Simulation summary

YZn2Sn2 [Cmcm]; r²SCAN; shear modulus 38.7 GPa; Young's modulus 97.9 GPa; Poisson ratio 0.27; density 7.14 g/cm³; hydrostatic bulk modulus 69.4 GPa; universal anisotropy index 0.27
strontium lanthanum fluoride Sr2LaF8 [Immm]; r²SCAN; highest phonon frequency 404 cm-1; mean phonon frequency 212 cm-1; Debye temperature of the mean phonon frequency 407 K; widest phonon gap 0 cm-1; zero point energy 39.4 meV/atom; isochoric specific heat at 298 K 0.533 J/(g K)
K2PbBi2 [C2/m]; r2SCAN+rVV10; mean Bader charge (K) 0.75 e; mean Bader charge (Pb) -0.06 e; mean Bader charge (Bi) -0.72 e
La2ScRhO6 [P21/c]; r²SCAN; field gradient Vzz (La) -11.5 ×10²¹ V/m²; field gradient's asymmetry (La) 0.31; quadrupole coupling size (La) 57.5 MHz; highest NQR line (La) 12.2 MHz; field gradient Vzz (Sc) -0.32 ×10²¹ V/m²; field gradient's asymmetry (Sc) 0.63
ordered Cd0.5Zn0.5GeP2 [I-4], Li atom occupying a Zn lattice site (Li_Zn), in the growth that favours it most; r2SCAN with HSE06 band edges; formation energy with Fermi level in mid gap 0.18 eV
hexagonal tantalum diboride, dilute Zn solute; r²SCAN (remark: it replaces Ta; with a chemical potential of -1.32 eV for the replaced atom); heat of solution from its element 1.30 eV
skippenite (Bi2Se2Te); mTASK; calculated band gap 1.7 eV [lab value: Bi2Se2Te (alloy, R-3m): band gap 0.25 eV (ARPES at 10-80 K)]
Mn-Ga-Al compound Mn3Ga2Al2 [I4/mmm]; r²SCAN; volume 14 Å³/atom
ordered Sn0.25Ge0.25Si0.5O2 [Immm]; MS0; volume 9 Å³/atom
cesium sodium vanadium oxide Cs2NaVO4 [P21/m], holes; r2SCAN+SOC (remark: The holes are so heavy that they may hop rather than move in bands, which the calculation assumes); Seebeck coefficient at 900 K (doping 1e+18 per cm³) 892 μV/K; Seebeck coefficient at 900 K (doping 1e+19 per cm³) 694 μV/K; Seebeck coefficient at 900 K (doping 1e+20 per cm³) 495 μV/K; Seebeck coefficient at 900 K (doping 1e+21 per cm³) 296 μV/K
cubic CoGa(110) on orthorhombic CaNb2O4(100); r2SCAN+rVV10; shortest distance across 2.63 Å; interface dipole 1.18 eV
Ba-Sc-Pt-Al compound BaScPt2Al [I-4m2]; r²SCAN; formation energy -1.0 eV/atom
Pd-Cu-Zn compound Pd6CuZn2 [Fmmm]; r²SCAN; formation energy -0.3 eV/atom
silver copper tin telluride AgCuSnTe3 [P21/m], (010) surface plane, 6.4 Å film; PBEsol; surface electron affinity 4.8 eV
Ca-Ru-Ga compound CaRuGa [P4/nmm]; r²SCAN; unscreened plasma energy of free electrons 3.59 eV; least unscreened plasma energy over polarisations 2.72 eV; lowest plasmon 11.97 eV; sunlight absorbed by an opaque piece 57 %; daylight through a 10 nm film 30 %; width of hyperbolic range 0.00 eV
magnesium indium titanium oxide MgIn2TiO6 [R3]; r²SCAN; static dielectric constant 17
N2SiSr [P21/c], Sm atom occupying a Sr lattice site (Sm_Sr); r2SCAN with HSE06 band edges (remark: 4f levels left out); transition level above valence band (+1/0) 3.10 eV; transition level below conduction band (+1/0) 0.97 eV; transition level above valence band (0/-1) 3.95 eV; transition level below conduction band (0/-1) 0.13 eV
calcium copper platinum oxide Ca7CuPt2O12 [C2], at 600 K; r²SCAN; frequency below which heat is carried (50%) 62 cm-1; frequency below which heat is carried (90%) 214 cm-1
titanium niobium carbide TiNbC2 [P-6m2]; rMS-RPBEl; calculated band gap 0.0 eV
tetragonal FeZr2; r²SCAN; absorption of a small sphere in water (400 to 700 nm) 15 μm²/μm³; absorption of a small sphere in water (700 to 1350 nm) 4.2 μm²/μm³
cinnabar-type mercuric selenide [P3221]; r2SCAN+SOC (remark: The undoped crystal's own electrons and holes change the coefficient by 10 μV/K or more up to 10¹⁸ per cm³ at 900 K, and the second set's often at heavier doping and lower temperature too. Those values hang on the gap, and on giving electrons and holes the same relaxation time. r2SCAN usually makes a gap too narrow. HSE06 gives these bands a gap of 1.40 eV); undoped conductivity over relaxation time (a, 600 K) 0.00036 ×10¹⁸ per Ω m s; undoped conductivity over relaxation time (a, 900 K) 0.018 ×10¹⁸ per Ω m s; undoped conductivity over relaxation time (c, 600 K) 0.00046 ×10¹⁸ per Ω m s; undoped conductivity over relaxation time (c, 900 K) 0.022 ×10¹⁸ per Ω m s
CoRh5Ga4 [P4/mmm]; r²SCAN; mean Bader basin volume (Co) 10.5 Å³; mean Bader basin volume (Rh) 16.2 Å³; mean Bader basin volume (Ga) 10.7 Å³
Hf-Zr-Ru-Ir compound HfZrRuIr [F-43m]; r²SCAN; absorption of a small sphere in water (400 to 700 nm) 12 μm²/μm³; absorption of a small sphere in water (700 to 1350 nm) 7.8 μm²/μm³
O6RhSr2Te [C2/m]; r²SCAN; gap slope with pressure 7.1 meV/GPa; calculated gap slope with log volume -0.83 eV; calculated least direct gap slope with log volume -0.96 eV; log moment slope with log volume 0.24; hydrostatic bulk modulus 116 GPa
zinc beryllium telluride ZnBeTe2 [Cm]; r2SCAN and r2SCAN+rVV10; electronic permittivity 7.38; ionic permittivity 1.96; refractive index 2.72; birefringence 0.025; reflectance below the gap 0.213; electronic polarisability 16.3 Å³ per formula unit
Li2CrOBr5 [Cm]; PBEsol; lowest optical phonon at the zone centre (negative if imaginary) 14.58 cm⁻¹
Zr-W-Fe compound Zr3WFe8 [R3m]; r²SCAN; mean Bader charge (Zr) 1.40 e; mean Bader charge (W) -0.28 e; mean Bader charge (Fe) -0.49 e
lithium thallium strontium oxide LiTlSrO3 [P21/m]; r²SCAN; formation energy -1.8 eV/atom
thulium cadmium sulfide Tm2CdS4 [Fd-3m], at 300 K; r²SCAN; median free path (heat carriers) 170 nm; median speed (heat carriers) 2.1 km/s; median lifetime (heat carriers) 74 ps
Fe2Co2Pd3 [R3m]; PBEsol+DMFT; largest lasting moment of a d shell in the paramagnet 2.540 μB; largest instantaneous moment of a d shell 2.791 μB
gold gallium sulfide AuGa4S7 [Pmn21]; HSE06; sizes of the largest moments within atomic spheres (Au) 0.20 μB; sizes of the largest moments within atomic spheres (S) 0.14 μB
Ag3BrI2 [Imm2]; HSE06; calculated smallest direct gap 2.387 eV